r²SCAN+rVV10 run on S2Se2Te2W3 in P3m1, No. 156 finished: mean atomic volume = 21.9 Å³ per atom
r2SCAN run on SrRh2GeSi in P4/nmm finished: mean atomic volume = 18.1 Å³ per atom
r2SCAN run on C6Nb5Sc in C2/m, No. 12 finished: mean atomic volume = 11.4 Å³ per atom
r²SCAN+U run on MnGa2F6 in C2/c finished: mean atomic volume = 14.9 Å³ per atom
r2SCAN run on F4KLiPb in P21/m, No. 11 finished: mean atomic volume = 16.1 Å³ per atom
r²SCAN+rVV10 run on Br2Cl2In2Sn in C2/m, No. 12 finished: mean atomic volume = 31.6 Å³ per atom
r²SCAN+D4 run on RhSi in P21/c finished: mean atomic volume = 13.0 Å³ per atom [observed: volume 13.04 Å³/atom (diffraction)]
r2SCAN run on Au8In2Sb in C2/m finished: mean atomic volume = 20.2 Å³ per atom